First-principles data

Calculations on TlAg2MnS4 (I-42m) with r2SCAN yield a magnetization M of 0.25 Bohr magnetons per atom.
Calculations on Sr₃Au₂Sn₇ (P2/m) with r2SCAN yield an unscreened Drude plasma energy of 3.52 eV, a smallest principal Drude plasma energy ħω_p of 2.15 eV, a lowest plasmon frequency of 12.02 eV, a plasmonic quality factor −ε1/ε2 at 633 nm of 0.42, a total solar absorptance of an opaque surface of 35 % and a T_lum (film thickness 10 nm) of 26 %.
With r2SCAN, we obtain for the (101) Zr₃RuFe₂ surface (P4/mmm) (12.0 Å thick) a magnetization M of 0.37 Bohr magnetons per atom.
Calculations on the (110) surface of NpP (Fm-3m) (ending in NpP over NpP) with r2SCAN yield a surface formation energy of 1.52 J m-2.
As measured, CuP2 (P21/c) has a thermal conductivity of 3.57 W/(m K) (single crystal, along a, 300 K, less the electrons' part, steady-state comparative method). Calculations on copper diphosphide (CuP₂) (P2₁/c) with r2SCAN yield a lowest optical-branch frequency at the BZ center (negative for an imaginary mode) of 88.11 cm-1, a lattice thermal conductivity (κxx + κyy + κzz)/3 at 300 K of 2.879 W/mK and an orientation-averaged phonon thermal conductivity at 300 K for isotopically pure material of 2.887 W/mK.
With r2SCAN+rVV10, we obtain for HfHSeI (R3m) an E(VB) − E(VB−1) of 0.73 eV.
Calculations on CaP (101̄0) with a Te (101̄0) overlayer with r2SCAN+rVV10 yield an ideal work of separation (W_sep) of 0.926 J m-2, a closest atomic contact across the interface of 2.60 Å and an interfacial dipole shift of 1.31 eV.
Calculations on the point defect v_Sb in Rb₃Sb₂Br₉ (P2₁/c) (4e (0.32, 0.51, 0.15), μi from equilibrium with the host's decomposition phases) with r2SCAN+rVV10 with HSE06 band edges (remark: further charges may be stable) yield a formation energy (EF = Eg/2) of 1.49 eV.
Calculations on MoNiRu (P2₁/m) with r2SCAN yield a 4d-projected local density of states at the Fermi level per eV per molybdenum atom of 0.75, a 3d-projected local density of states at the Fermi level per eV per nickel atom of 0.71 and a 4d-projected local density of states at the Fermi level per eV per ruthenium atom of 0.63.
With r2SCAN, we obtain for Ca₄MgAl₂Si₃O₁₄ (P1) (remark: signs depend on the cell's orientation) a Pockels tensor component r52 of -0.14 pm/V, a Pockels tensor component r51 of 0.10 pm/V, a Pockels tensor component r13 of 0.10 pm/V, a Pockels tensor component r32 of -0.09 pm/V, a Pockels tensor component r22 of 0.06 pm/V and a Pockels tensor component r61 of -0.04 pm/V.
Calculations on Ba3Ag4Bi4 (Immm) with r2SCAN+rVV10 yield an absorption cross section per unit volume of a small sphere in water from 400 to 700 nm of 12 μm²/μm³ and an absorption cross section per unit volume of a small sphere in water from 700 to 1350 nm of 3.7 μm²/μm³.
With r2SCAN, we obtain for SrAu₅Zn₂ (Immm) a plasma frequency ωp of 5.34 eV, an rms Fermi velocity ⟨v_F²⟩^(1/2) of 8.20 ×10⁵ m/s, a bulk resistivity × electron mean free path of 15.1 ×10⁻¹⁶ Ω m², a minimum plasma energy ħω_p of 4.53 eV, a plasma frequency along the direction where it is highest of 6.12 eV and a figure of merit ρλ along the optimal transport axis of 11.7 ×10⁻¹⁶ Ω m².
Calculations on ordered Ba₀.₇₅Sr₀.₂₅Pt₂ (R3m) with r2SCAN yield a shear modulus of 45.3 GPa, an E of 121 GPa, a Poisson ratio of 0.33, a crystallographic density Dx of 13.6 g/cm^3, a bulk modulus B of 119 GPa and a Ranganathan–Ostoja-Starzewski anisotropy index of 0.11.
With PBE+D3, we obtain for marcasite chromium diantimonide (remark: D3 may have made this false) an E_form of -0.05 eV atom⁻¹.
Calculations on the N_O–Si_Ga complex in IGZO (InGaZnO₄) (P2/m) (long-range-ordered alloy) with r2SCAN yield a (3+/2+) charge transition level above the VBM of -0.32 eV, a (2+/+) charge transition level above the VBM of -0.52 eV and a (+/0) charge transition level above the VBM of 0.67 eV.
Calculations on Ag₃AlGa₂S₆ (P31c) with r2SCAN yield a reciprocal of the direction-averaged inverse hole effective mass of 0.608 m_0.